Calculated properties

According to r2SCAN, CdZnS2 (space group P-4m2) has an electronic permittivity of 5.50, an ionic permittivity of 3.48, a refractive index of 2.34, a birefringence of 0.017, a reflectance below the gap of 0.162 and an electronic polarisability of 12.8 Å³ per formula unit. According to r²SCAN+U and PBEsol+U, Ba2 Cr1 Nb1 O6 (space group P6₃/mmc, hexagonal) has an electronic permittivity of 5.79, an ionic permittivity of 27.6, a refractive index of 2.41, a birefringence of 0.055, a reflectance below the gap of 0.171 and an electronic polarisability of 19.8 Å³ per formula unit. At the HSE06 level, Ca1 P1 (space group P6̄m2, hexagonal) shows an electronic permittivity of 7.12, a refractive index of 2.67, a birefringence of 0.749, a reflectance below the gap of 0.207 and an electronic polarisability of 7.77 Å³ per formula unit. According to r²SCAN and r²SCAN+rVV10, Cs3 O4 Sb1 (space group Pnma, orthorhombic) has an electronic permittivity of 2.88, an ionic permittivity of 5.00, a refractive index of 1.70, a birefringence of 0.007, a reflectance below the gap of 0.067 and an electronic polarisability of 18.2 Å³ per formula unit. According to HSE06, Bi6 O16 S2 Zn1 (space group C2, monoclinic) has an electronic permittivity of 4.13, a refractive index of 2.03, a birefringence of 0.166, a reflectance below the gap of 0.116 and an electronic polarisability of 44.0 Å³ per formula unit. At the HSE06 level, Be1 S4 Zn3 (space group R3m, rhombohedral) shows an electronic permittivity of 5.08, a refractive index of 2.25, a birefringence of 0.006, a reflectance below the gap of 0.149 and an electronic polarisability of 20.1 Å³ per formula unit. At the r²SCANh level, Zr6Nb2O17 (space group C2) shows an electronic permittivity of 5.29, a lowest optical vibration at Γ of 8 cm⁻¹ and a highest vibration at Γ, with the longitudinal shift of 851 cm⁻¹. According to HSE06, InSe (space group Pnnm) has an electronic permittivity of 10.3, a refractive index of 3.20, a birefringence of 0.584, a reflectance below the gap of 0.275 and an electronic polarisability of 9.48 Å³ per formula unit. In experiments on InSe (phase not stated), the electronic permittivity is 6.2 (in the basal plane). At the r2SCAN level, La1 O12 Y7 (space group C2/c, monoclinic) shows an electronic permittivity of 3.79, an ionic permittivity of 9.96, a refractive index of 1.95, a birefringence of 0.002, a reflectance below the gap of 0.103 and an electronic polarisability of 35.3 Å³ per formula unit. At the HSE06 level, Nb3 O24 P6 Si1 (space group R3, rhombohedral) shows an electronic permittivity of 3.21, a refractive index of 1.79, a birefringence of 0.014, a reflectance below the gap of 0.081 and an electronic polarisability of 46.5 Å³ per formula unit. According to HSE06, ferrocolumbite (FeNb₂O₆) has an electronic permittivity of 5.65, a refractive index of 2.38, a birefringence of 0.466, a reflectance below the gap of 0.166 and an electronic polarisability of 15.1 Å³ per formula unit. At the HSE06 level, SrHBr (space group P4/nmm) shows an electronic permittivity of 3.62, a refractive index of 1.90, a birefringence of 0.003, a reflectance below the gap of 0.097 and an electronic polarisability of 7.28 Å³ per formula unit. According to r2SCAN, O6 Sb1 Ti1 Y1 (space group P3̄1c, trigonal) has an electronic permittivity of 4.29, an ionic permittivity of 16.0, a refractive index of 2.07, a birefringence of 0.212, a reflectance below the gap of 0.122 and an electronic polarisability of 14.1 Å³ per formula unit. According to r2SCAN, Al1 In3 N4 (space group Cm, monoclinic) has an electronic permittivity of 6.76, an ionic permittivity of 4.91, a refractive index of 2.60, a birefringence of 0.054, a reflectance below the gap of 0.197 and an electronic polarisability of 17.8 Å³ per formula unit. According to HSE06, fluorite NpO₂ has an electronic permittivity of 5.10, a refractive index of 2.26, a birefringence of 0.000, a reflectance below the gap of 0.149 and an electronic polarisability of 5.52 Å³ per formula unit. According to HSE06, Ca1 Cu2 S4 Si1 (space group I4̄2m, tetragonal) has an electronic permittivity of 5.50, a refractive index of 2.35, a birefringence of 0.072, a reflectance below the gap of 0.162 and an electronic polarisability of 22.4 Å³ per formula unit. According to HSE06, 2H-AgGaO₂ has an electronic permittivity of 5.07, a refractive index of 2.25, a birefringence of 0.085, a reflectance below the gap of 0.148 and an electronic polarisability of 6.58 Å³ per formula unit. According to r2SCAN, Al2 Ca1 Ge2 O8 (space group P3̄, trigonal) has an electronic permittivity of 2.70, an ionic permittivity of 4.20, a refractive index of 1.64, a birefringence of 0.001, a reflectance below the gap of 0.059 and an electronic polarisability of 15.4 Å³ per formula unit. In experiments on Al2 Ca1 Ge2 O8 (phase not stated), the refractive index is 1.641 (at 589 nm, least principal value). At the HSE06 level, ZnO (space group P63mc) shows an electronic permittivity of 3.81, a refractive index of 1.95, a birefringence of 0.012, a reflectance below the gap of 0.104 and an electronic polarisability of 2.73 Å³ per formula unit. In experiments on ZnO (wurtzite, P63mc), the electronic permittivity is 3.7 (298 K) and the refractive index is 2 (300 K). In experiments on ZnO (zincite, P63mc), the size of the birefringence is 0.016 (at 589 nm, natural crystal, 99.63% ZnO). According to r2SCAN, Cs1 F4 O1 V1 (space group Pnma, orthorhombic) (remark: has imaginary modes) has an electronic permittivity of 2.40, a refractive index of 1.55, a birefringence of 0.018, a reflectance below the gap of 0.046, an electronic polarisability of 9.23 Å³ per formula unit and a highest polar longitudinal frequency of 1086 cm-1. At the r²SCAN+U and HSE06 level, pyrochlore Er₂V₂O₇ shows an electronic permittivity of 5.50, an ionic permittivity of 123, a refractive index of 2.35, a birefringence of 0.000, a reflectance below the gap of 0.162 and an electronic polarisability of 17.6 Å³ per formula unit. At the r²SCAN and HSE06 level, tetragonal PdF₂ shows an electronic permittivity of 3.30, an ionic permittivity of 2.47, a refractive index of 1.82, a birefringence of 0.005, a reflectance below the gap of 0.084 and an electronic polarisability of 4.36 Å³ per formula unit. At the HSE06 level, Ba3SrMo4O16 (space group P1) shows an electronic permittivity of 3.29, a refractive index of 1.81, a birefringence of 0.005, a reflectance below the gap of 0.084 and an electronic polarisability of 40.2 Å³ per formula unit. At the r²SCAN+rVV10 and HSE06 level, MnSnS4 (space group P2/m) shows an electronic permittivity of 9.64, an ionic permittivity of 6.70, a refractive index of 3.11, a birefringence of 1.342, a reflectance below the gap of 0.263 and an electronic polarisability of 22.4 Å³ per formula unit. According to r2SCAN, O8 P2 Sr1 Ti1 (space group C2/m, monoclinic) has an electronic permittivity of 3.34, a refractive index of 1.83, a birefringence of 0.098, a reflectance below the gap of 0.086, an electronic polarisability of 16.2 Å³ per formula unit and a highest polar longitudinal frequency of 1199 cm-1. At the r2SCAN level, LaB2O4Cl (space group P-1) shows an electronic permittivity of 3.26, an ionic permittivity of 6.82, a refractive index of 1.81, a birefringence of 0.054, a reflectance below the gap of 0.082 and an electronic polarisability of 11.1 Å³ per formula unit. According to r2SCAN, wurtzite BeTe has an electronic permittivity of 6.83, an ionic permittivity of 1.21, a refractive index of 2.61, a birefringence of 0.034, a reflectance below the gap of 0.199 and an electronic polarisability of 7.14 Å³ per formula unit. In experiments on BeTe (F-43m), the electronic permittivity is 6.9 and the refractive index is 2.65 (at 589 nm). According to r2SCAN, F6 Rb2 Zr1 (space group P3̄m1, trigonal) has an electronic permittivity of 2.16, an ionic permittivity of 5.70, a refractive index of 1.47, a birefringence of 0.018, a reflectance below the gap of 0.036 and an electronic polarisability of 10.3 Å³ per formula unit. According to HSE06, anti-Ruddlesden–Popper Ca₄As₂O has an electronic permittivity of 6.69, a refractive index of 2.59, a birefringence of 0.082, a reflectance below the gap of 0.196 and an electronic polarisability of 24.7 Å³ per formula unit. According to r2SCAN, Au1 La3 S7 Sn1 (space group P6₃, hexagonal) has an electronic permittivity of 7.06, an ionic permittivity of 9.62, a refractive index of 2.66, a birefringence of 0.039, a reflectance below the gap of 0.205 and an electronic polarisability of 46.0 Å³ per formula unit. At the revPBE level, Al1 Nb1 O6 Sr2 (space group Fm3̄m, cubic) shows an electronic permittivity of 4.57. According to HSE06, orthorhombic LaTaO₄ has an electronic permittivity of 4.37, a refractive index of 2.09, a birefringence of 0.053, a reflectance below the gap of 0.124 and an electronic polarisability of 10.4 Å³ per formula unit. Experimentally, LaTaO4 (monoclinic P21/c) has an electronic permittivity of 4.63 (ceramic, 300 K, infrared reflectivity fit).